First-principles data

BaYSc2O5 (P4/mmm) was studied in GGA-PBE, where its formation energy from the elements equals -3.2 eV/atom.
CsZn2As2 (I4/mmm) was studied in GGA-PBEsol, where its volume equals 25 Å3/atom.
Within HSEsol, NaAgGeS₃ (Cc) is found to have a volume of 23 Å3/atom.
Within r²SCAN, Rb₂SrSb₂O₇ (I4/mmm) is found to have a formation energy from the elements of -2.0 eV/atom.
HoAu₃ (Pmma) was studied in GGA-PBE, where its bulk modulus B equals 107 GPa.
rock-salt sodium bromide (Fm-3m) (at 1.5 GPa) was studied in HSE, where its theoretical minimum vertical band gap equals 5.504 eV. In the lab, NaBr (Fm-3m) at ambient pressure shows a band gap of 7.1 eV.
Within r2SCAN+rVV10, RbBiZrS₄ (P2/m) is found to have a formation energy from the elements of -1.3 eV/atom.
ordered Sr₀.₅Ca₀.₅Se₀.₅S₀.₅ (P4mm) was studied in r²SCAN, where its volume equals 27 Å3/atom.
Within GGA-PBEsol, ordered Mg₀.₅Zn₀.₅O (R-3m) is found to have a volume of 10 Å3/atom.
Within r²SCAN, Co₂Ni₂Be (I4/mmm) is found to have a formation energy from the elements of -0.2 eV/atom.
aluminum-doped 4H-SiC with a doping concentration of 10^19 cm⁻³, annealed at 1200 °C after growth at 2000 °C, an anion share of 1 and a hydrogen pressure of 10^−1 bar was studied in HSE06 defect energies in mass action (remark: hydrogen from H2 or its compound with the anion, whichever gives it the lower chemical potential), where its log₁₀ of the valence-band hole concentration in cm⁻³ equals 17.82 and its thermodynamic supersaturation equals -0.898 eV.
CsKSi2H6 (R-3m) was studied in r²SCAN, where its formation energy from the elements equals -0.2 eV/atom.
LiSr₂SiO₄F (P2₁/m) was studied in r²SCAN, where its formation energy from the elements equals -3.3 eV/atom.
Within MACE-MPA-0 (machine-learned potential), Ga₂InAs₂Sb (I-4m2) is found to have a formation energy from the elements of -0.2 eV/atom.
Sc₂Ni₂GeTe (R-3m) was studied in r²SCAN, where its ρ_calc equals 6.32 g/cm³, its energy of cohesion equals 4.77 eV/atom and its N(EF) equals 0.526 per eV per atom.
B₂AsSb (R3m) (at 2 GPa) was studied in LDA, where its electron effective mass m* equals 0.30 m0.
Within r²SCAN, RuOBr2 (Immm) is found to have a ρ_calc of 5.28 g/cm³, an energy relative to competing phases of -34 meV/atom and an energy of cohesion of 3.66 eV/atom.
Co9P (C2/m) was studied in r²SCAN, where its ρ_calc equals 8.59 g/cm³, its energy of cohesion equals 4.64 eV/atom and its N(EF) equals 0.68 per eV per atom.
Within r²SCAN, NaPa₂TaO₈ (I-42m) is found to have a clamped-ion dielectric permittivity ε(∞) of 5.10.
AgBiBr₄ (P2/c) was studied in r2SCAN+rVV10, where its volume equals 31 Å3/atom.
ZnAl₂GeN₄ (I-4) (element: Ge) was studied in r2SCAN+rVV10, harmonic, where its r2SCAN+vdW rms vibrational amplitude of Ge per Cartesian direction at 298 K equals 0.052 angstrom.
Within GGA-PBEsol, Zn₃Ga (Pm-3m) is found to have a magnetic moment per atom of 0.0 μ_B/atom.
Within GGA-PBEsol, KCO₂(NO₃) (Amm2) is found to have a magnetic moment per atom of 0.0 μ_B/atom.
Within HSE06@PBE, beta-cristobalite silicon dioxide (I-42d) is found to have a theoretical bandgap of 7.6 eV. As measured, SiO2 (amorphous, fused silica) has a band gap of 9.0 eV (298 K).
AgBiTeSe (R3m) was studied in HSE, where its theoretical Eg (direct) equals 1.52 eV, its ρ_calc equals 8.00 g/cm³ and its energy relative to competing phases equals 33 meV/atom.
Within r2SCAN+rVV10, SiBiPo₃ (R-3) is found to have a magnetic moment per atom of 0.0 μ_B/atom.
rock-salt scandium arsenide (Fm-3m) (+2.4% biaxial strain in the (001) plane) was studied in MACE-MPA-0 (machine-learned potential), where its frequency of the lowest Γ-point optical mode (negative values denote imaginary frequencies) equals 186.4 cm-1.
antiperovskite La₃AlN was studied in PET-OMAD-S (machine-learned potential), where its Hill-averaged Poisson ratio equals 0.297, its vL (polycrystal) equals 4.236 km/s, its isotropic aggregate VS equals 2.275 km/s and its Debye temperature derived from elastic moduli equals 255.2 K.
Within a switching path, Pm₂GeBr₂ (R-3m) is found to have a theoretical polarization switching field of 0.0 MV/cm.
MnO(OH) (manganese(III) oxyhydroxide) (Cm) was studied in r2SCAN+U, where its formation energy from the elements equals -1.7 eV/atom. In the lab, MnO(OH) (monoclinic, P21/c) shows a formation enthalpy of -577 kJ/mol (298 K).
YCuTe₂ (P3m1) was studied in HSE, where its theoretical bandgap equals 1.2 eV. In experiments on YCuTe2 (low-temperature trigonal, P-3m1), the band gap is 0.6 eV (ceramic).
Within GGA-PBEsol, A15 trivanadium silicide is found to have a frequency of the lowest Γ-point optical mode (negative values denote imaginary frequencies) of 95.69 cm-1.